Calculated properties

At the HSE level, TaI4Br (No. 12) shows a computed minimum direct band gap of 1.82 eV. According to HSE, Bi2CuBr3 (No. 12) has a computed minimum direct band gap of 1.21 eV. At the HSE level, delafossite CuAlO2 (No. 166) shows a computed minimum direct band gap of 3.97 eV. At the HSE level, Li2H4S3 (C2) shows a computed minimum direct band gap of 4.63 eV. According to HSE, BiCuSCl2 (Cmcm) has a computed minimum direct band gap of 1.63 eV. Experimentally, it has an optical gap of 1.25 eV (at an unstated temperature, by diffuse reflectance, on a polycrystalline sample). At the HSE level, BaHf2SnO6 (No. 160) shows a computed minimum direct band gap of 4.57 eV. According to r²SCAN, Li8Co2O7 (No. 162) (spin-restricted) has a computed minimum direct band gap of 1.92 eV. According to GGA-PBE, Cd2Au2I5Br (F222) has a computed minimum direct band gap of 3.16 eV. According to HSE, Ac2O2Te (No. 139) has a computed minimum direct band gap of 3.08 eV. At the r2SCAN+rVV10 level, ZrBr2 (No. 31) shows a computed minimum direct band gap of 0.57 eV. At the r2SCAN+U level, LiVOF3 (No. 4) shows a computed minimum direct band gap of 1.08 eV. At the HSE level, YAG (Y3Al5O12) (No. 230) shows a computed minimum direct band gap of 6.25 eV. As measured, it has an optical gap of 6.2 eV (garnet, approximate, ultraviolet absorption). At the HSE level, GaTeI (No. 58) shows a computed minimum direct band gap of 2.37 eV. At the r²SCAN level, Ba2CaUO6 (P21/c) shows a computed minimum direct band gap of 2.46 eV. At the r²SCAN level, RbOsO3 (No. 201) shows a computed minimum direct band gap of 0.20 eV. According to r2SCAN+rVV10, Sn(SO4)I2 (No. 129) has a computed minimum direct band gap of 1.53 eV. According to HSE, antiferroelectric KCN has a computed minimum direct band gap of 7.14 eV. According to HSE, KSi2O3F3 (No. 216) has a computed minimum direct band gap of 7.30 eV. According to HSE, Cu6W5S10I6 (P1) has a computed minimum direct band gap of 1.80 eV. According to HSE, Li2MoO3S (No. 31) has a computed minimum direct band gap of 3.95 eV. According to HSE, LaPaN2Se (No. 107) has a computed minimum direct band gap of 2.53 eV. According to r²SCAN, Ce2AuN2Br (P4/nmm) has a computed minimum direct band gap of 0.56 eV. At the r2SCAN+U level, Ba2MnFeO6 (No. 9) shows a computed minimum direct band gap of 0.85 eV. According to r²SCAN, Rb2MgMnH6 (No. 164) has a computed minimum direct band gap of 1.02 eV. At the r²SCAN level, MgCrO4 (No. 63) shows a computed minimum direct band gap of 2.76 eV. According to r²SCAN, YZrF7 (No. 4) has a computed minimum direct band gap of 6.89 eV. At the HSE level, Na3LuSnO5 (C2/m) shows a computed minimum direct band gap of 4.45 eV. According to HSE, Na3YCl6 (No. 148) has a computed minimum direct band gap of 6.88 eV. According to HSE, AgCd2GaTe4 (No. 82) has a computed minimum direct band gap of 1.18 eV, a ρ of 5.73 g/cm3 and an E_hull (compound itself excluded from the hull) of 10 meV per atom. According to HSE, RbAuTe (No. 51) has a computed minimum direct band gap of 1.53 eV. According to r2SCAN+U, Rb4MnF6 (I4/mmm) has a computed minimum direct band gap of 3.84 eV. At the HSE level, Cs2LiTlF6 (C2/m) shows a computed minimum direct band gap of 5.12 eV.